Simulation summary

Calculations on YRuBN (P4/nmm) with r²SCAN yield a compression modulus of 210 GPa.

With GGA-PBEsol, we obtain for ordered SrRu2Si1.5Ge0.5 (Amm2, no. 38) (remark: doubtful: it relaxed to a cell whose proportions differ from the given one's by over 8%) a compression modulus of 92 GPa.

Calculations on ordered In0.5Ga0.5BAs2 (Cm, no. 8) with SCAN yield a cell volume per atom of 18.8 A^3/atom.

Calculations on the point defect V_Cl in LiNb6Cl19 (Pmma, no. 51) (2f site at (0.25, 0.5, 0.58)) with r2SCAN+rVV10 with HSE06 band edges (remark: further charges may be stable) yield a number of unpaired electrons per defect of charge +1 of 0.00 and a number of unpaired electrons per defect of charge 0 of 1.

Calculations on TbGa3(BO3)4 (R32, no. 155) (temperature: 300, mass of: Tb, mass: 88.9) with Boltzmann equation in the hybrid HSE06, with Tb's mass set to 88.9 yield an average lattice thermal conductivity at 300 K from the Boltzmann transport equation (HSE06, mass of one element changed) of 5.08 W/(m K), a phonon thermal conductivity κph in the best heat-conducting direction at 300 K from HSE06 Boltzmann transport, with the mass of one atomic species altered of 6.30 W/(m K), a smallest eigenvalue of κ_lat (HSE06, phonon BTE, T = 300 K, one element's mass altered) of 4.47 W/(m K), a ratio of maximum to minimum directional lattice thermal conductivity at 300 K from the Boltzmann transport equation with HSE06 and a modified atomic mass for one element of 1.41, an average κL without isotope scattering at 300 K (HSE06 BTE, one element's mass modified) of 5.14 W/(m K) and a mean frequency-normalised phonon broadening at 300 K from HSE06 Boltzmann transport with one element's atomic mass artificially changed of 2.17 %.

With r²SCAN, we obtain for Sr5Pt2Zn5 (C2/m) an ε2 at 3 eV excluding the intraband (Drude) term of 6.5 and an ε2 at 5 eV excluding the intraband (Drude) term of 2.9.

With r2SCAN+rVV10 with HSE06 band edges, we obtain for P-3m1 SrZn2P2(0001) on a P42/nmc ZrO2(101) substrate an Ev(SrZn2P2) - Ev(ZrO2) of 3.57 eV and an Ec(SrZn2P2) - Ec(ZrO2) of -0.680 eV.

With r²SCAN, we obtain for In4AlN3As2 (Cm, no. 8) a cell volume per atom of 18.5 A^3/atom.

With PET-OMAD-S (machine-learned potential), we obtain for ordered ZnYCuAs1.5P0.5 (Cm, no. 8) ((001) in-plane biaxial strain of -2%) a softest optical mode frequency at q = 0 (negative if unstable) of 58.72 1/cm.

Calculations on CuFeF5 (P-1, no. 2) with r2SCAN+U yield a cell volume per atom of 12.9 A^3/atom.

With r2SCAN+U, we obtain for HgNiO2 (R-3m, no. 166) an electron effective mass m* of 0.54 m₀.

With r²SCAN, we obtain for CaYRh2 (P4/mmm, no. 123) an unscreened free-electron (Drude) plasma energy of 5.76 eV, a lowest bare plasma energy over all polarisations of 5.62 eV, a lowest plasmon energy ħω_pl of 10.36 eV, a plasmonic quality factor −ε1/ε2 at 633 nm of 0.57, a solar absorptance at zero transmittance of 38 % and a luminous transmittance of a 10 nm thick film of 42 %.

With r2SCAN+rVV10 with HSE06 band edges, we obtain for the point defect V_Au in AuAlSe2 (Ibam, no. 72) a (0/-) acceptor level above the valence band of 0.07 eV and a (0/-) acceptor level below the conduction band of 1.97 eV.

Calculations on Sr3Al2Si2 (Immm, no. 71) with r²SCAN yield a ħω_p of 2.3 eV, a ⟨v_F²⟩^(1/2) of 0.47 ×10⁶ m/s, an electron–phonon coupling-weighted log-average phonon energy ħω_log of 18 meV, a ħω̄_2 of 22 meV, a λ⟨ω²⟩ of 130 meV² and a phonon energy at which the cumulative electron-phonon coupling λ(ω) reaches half its total of 20 meV.

Calculations on ordered GaSb0.5As0.5 (Cm, no. 8) with r²SCAN yield a cell volume per atom of 25.8 A^3/atom.

With PET-OMAD-S+D3(BJ) (machine-learned potential), we obtain for S (C2221, no. 20) ((001) in-plane biaxial strain of +0.75%) a cell volume per atom of 21.6 A^3/atom. As measured, unstrained S (Fddd) has a volume of 25.32 Å³/atom (diffraction).

With r2SCAN+U, we obtain for RaMn2O(PO4)2 (C2, no. 5) a cell volume per atom of 13.6 A^3/atom.

With r²SCAN, we obtain for TmNiGa4 (Cmcm, no. 63) a width of the energy range where the principal components of Re ε differ in sign of 0.00 eV and a mean imaginary part of the interband dielectric function from 800 to 2500 nm of 43.

With GFN1-xTB (tight binding), we obtain for the neutral point defect W_Se (site 5 of 6) in TaW3S2Se6 (Pm, no. 6) (supercell size: 24 atoms) an electronic density of states near the Fermi level (within about 0.4 eV) of 0.359 states/eV per atom.

With r2SCAN with HSE06 band edges, we obtain for Zr on Sc's site in Sc2Se3 (Fddd) (site 16g at 0.12 0.12 0.04, in the growth that favours it most) (remark: further charges may be stable) an E_form (EF at midgap) of -0.36 eV.

With r2SCAN+rVV10, we obtain for Fr2SiP2 (Ibam, no. 72) an E_f of -0.58 eV per atom.

With MACE-MPA-0 (machine-learned potential), we obtain for Sr2Rh4NiBi3 (P-4m2) a compression modulus of 74 GPa.

With r²SCAN, we obtain for PtCu2Au8 (C2/m, no. 12) a C11 of 205 GPa, a C12 of 153 GPa, a C13 of 129 GPa, a C22 of 190 GPa, a C23 of 152 GPa and a C33 of 216 GPa.

Calculations on CoFeN2 (I-42d, no. 122) with r²SCAN yield a net magnetization of 0.00 Bohr magnetons per atom.